Simulation summary

PBEsol run on ZrTiSi (space group I4/mmm) finished: lowest optical phonon at the zone centre (negative if imaginary) = 139.4 cm⁻¹, resistivity from phonons at 300 K (in the basal plane) = 30.73 μΩ cm, resistivity from phonons at 300 K (along c) = 31.76 μΩ cm, electron-phonon coupling constant λ = 0.434, electrons' mean free path at 300 K = 4.009 nm
SevenNet-0 (machine-learned potential) run on CsYLuF7 (space group Amm2) finished: lowest optical phonon at the zone centre (negative if imaginary) = 53.63 cm⁻¹
PBEsol+D3 run on CO2 (space group P42/mnm), at 2 GPa finished: lowest optical phonon at the zone centre (negative if imaginary) = 125.8 cm⁻¹
PET-OMAD-S (machine-learned potential) run on RbCl2 (space group C2/m), on the lattice of CsCl2 finished: lowest optical phonon at the zone centre (negative if imaginary) = 21.61 cm⁻¹
PET-OMAD-S (machine-learned potential) run on YPd2Al (space group P63/mmc), at 9 GPa finished: lowest optical phonon at the zone centre (negative if imaginary) = 89.55 cm⁻¹
PET-OMat-S (machine-learned potential) run on ε-Ti2N (space group P42/mnm), -0.75% uniaxial strain along [110] finished: lowest optical phonon at the zone centre (negative if imaginary) = 110.4 cm⁻¹
PET-OMat-S (machine-learned potential) run on La2Rh3Ge (space group R-3m) finished: lowest optical phonon at the zone centre (negative if imaginary) = 75.56 cm⁻¹
rVV10 run on BeMgSn2As4 (space group I-42m) finished: lowest optical phonon at the zone centre (negative if imaginary) = 70.72 cm⁻¹
HSE06 run on LaAgSn (space group P63mc) finished: lowest optical phonon at the zone centre (negative if imaginary) = 66.68 cm⁻¹
PET-MAD-S 1.6 (machine-learned potential) run on CdHgTeSe (space group Cm) finished: lowest optical phonon at the zone centre (negative if imaginary) = 18.17 cm⁻¹
PET-OMAD-S (machine-learned potential) run on silver thiophosphate (Ag3PS4) (space group P-43m) finished: lowest optical phonon at the zone centre (negative if imaginary) = 38.46 cm⁻¹
HSE06 run on CsSrBiBr6 (space group P312) finished: lowest optical phonon at the zone centre (negative if imaginary) = 18.53 cm⁻¹
HISS run on RuAl5 (space group P-62m) finished: lowest optical phonon at the zone centre (negative if imaginary) = 132.0 cm⁻¹
PET-OMat-S (machine-learned potential) run on Ba2FeO2F2 (space group I4/mmm) finished: lowest optical phonon at the zone centre (negative if imaginary) = 85.50 cm⁻¹
PBEsol run on Nb6MoPt (space group Pm-3) finished: lowest optical phonon at the zone centre (negative if imaginary) = 115.0 cm⁻¹, electron-phonon coupling constant λ = 0.816, electrons' mean free path at 300 K = 2.045 nm
PBEsol run on CdIn2Se4 (space group P-42m) finished: lowest optical phonon at the zone centre (negative if imaginary) = 49.90 cm⁻¹
rVV10 run on InAlTe3 (space group C2/m) finished: lowest optical phonon at the zone centre (negative if imaginary) = 26.92 cm⁻¹
LDA run on Ba2IrZnN (space group P4/mmm) finished: lowest optical phonon at the zone centre (negative if imaginary) = 29.36 cm⁻¹
WC run on AuZn5 (space group P-62m) finished: lowest optical phonon at the zone centre (negative if imaginary) = 117.8 cm⁻¹
PBEsol run on Gd3YO (space group Pm-3m), at 0.5 GPa finished: lowest optical phonon at the zone centre (negative if imaginary) = 99.43 cm⁻¹
SevenNet-0+D3(BJ) (machine-learned potential) run on ThSF2 (space group Pmmn) finished: lowest optical phonon at the zone centre (negative if imaginary) = 58.30 cm⁻¹
PBEsol run on alpha-PbO2-type germanium dioxide, +4.5% shear strain between [010] and [100] finished: lowest optical phonon at the zone centre (negative if imaginary) = 184.9 cm⁻¹, mean electronic relative permittivity = 4.600, long-wavelength refractive index (mean over directions) = 2.145; vs observed: unstrained GeO2 (P42/mnm): electronic permittivity 4.1 (in the basal plane); unstrained GeO2 (amorphous): refractive index 1.603 (at 656 nm)
vdW-DF2 run on cesium lithium sulfate (CsLiSO4) (space group F-43m) finished: lowest optical phonon at the zone centre (negative if imaginary) = 50.70 cm⁻¹
PBEsol run on 2H delafossite copper aluminum oxide, at 12 GPa finished: lowest optical phonon at the zone centre (negative if imaginary) = 64.81 cm⁻¹, mean lattice thermal conductivity at 300 K = 87.33 W/(m K), lattice thermal conductivity across the c axis at 300 K = 84.36 W/(m K), lattice thermal conductivity along the c axis at 300 K = 93.28 W/(m K), mean lattice thermal conductivity at 300 K with a single isotope of each element = 88.84 W/(m K); vs observed: CuAlO2 (delafossite, R-3m) at ambient pressure: thermal conductivity 3.5 W/(m K) (298 K, bulk material), thermal conductivity 3.5 W/(m K) (298 K)